As2AuBa4Cu in P4/nmm, 2 + 2 superlattice | HSE06 hybrid DFT | calculated band-gap energy: 0.72 eV
CrF8In2Pb in P-1 | HSE06 hybrid DFT | calculated band-gap energy: 3.17 eV
Br8MnTl6 in Fm-3m | HSE06 hybrid DFT | calculated band-gap energy: 2.97 eV
SeTe2 in P63mc, at 6 GPa | GLLB-SC | calculated band-gap energy: 0.44 eV
MnTaZr2 in P4mm | r2SCAN meta-GGA | calculated band-gap energy: 0.00 eV
InY2Zn in P4/mmm, +2.4% uniaxial strain along [001] | r2SCAN meta-GGA | calculated band-gap energy: 0.00 eV
ScSeZr in Cmcm | HSE06 hybrid DFT | calculated band-gap energy: 0.00 eV
Cd2Rb2SnTe4 in C2/m, on the lattice of Cs2Cd2SnTe4 | PBE0 | calculated band-gap energy: 2.23 eV
O5SeY2 in Aem2 | r2SCAN+D3(BJ) | calculated band-gap energy: 3.56 eV
CsBaPuCl6 in P-31c | HSE06 hybrid DFT | calculated band-gap energy: 3.71 eV
Ba2O6PbSn in C2/m, +2% uniaxial strain along [100] | r2SCAN meta-GGA | calculated band-gap energy: 0.59 eV
MnSeTe in P3m1 | HSE06 hybrid DFT | calculated band-gap energy: 0.00 eV
Ca2MgO3 in Pmn21 | r2SCAN meta-GGA | calculated band-gap energy: 4.01 eV
BiNiO3 in R3 | HSE06 hybrid DFT | calculated band-gap energy: 1.52 eV; vs observed: BiNiO3 (triclinic distorted perovskite, P-1): band gap = 1.1 eV (powder, soft X-ray emission and absorption)
NiTe2 in Pa-3 | PBEsol+U | calculated band-gap energy: 0.00 eV; vs observed: NiTe2 (P-3m1): band gap = 0 eV (a metal, no gap)
Ho4In20Ni11 in C2/m | r2SCAN meta-GGA (remark: 4f levels left out) | calculated band-gap energy: 0.00 eV
Rb2VCl3F in Immm, (100) surface, 6.3 Å film | DFT (PBEsol) (remark: not the ground state) | calculated band-gap energy: 0.00 eV
PbMg5Se4Te2 in P3m1 | DD-RSH-CAM | calculated band-gap energy: 2.38 eV
cubic perovskite LiO3Ta | r2SCAN meta-GGA | calculated band-gap energy: 2.86 eV; vs observed: LiO3Ta (R3c): optical gap = 4.64 eV (single crystal, optical absorption)
AuCu4Mg3Zn in Fmm2 | DFT (PBEsol) | calculated band-gap energy: 0.00 eV
La2SiO4(CN2) in P21/c | HSE06 hybrid DFT | calculated band-gap energy: 5.52 eV
Ge2O7ScY in C2, -1.6% biaxial strain in the (001) plane | HSE06 hybrid DFT | calculated band-gap energy: 6.12 eV
CoGa2GeO6 in C2/c | HSE06 hybrid DFT | calculated band-gap energy: 2.68 eV
Fe4GaInY4 in C2/m | HSEsol | calculated band-gap energy: 0.00 eV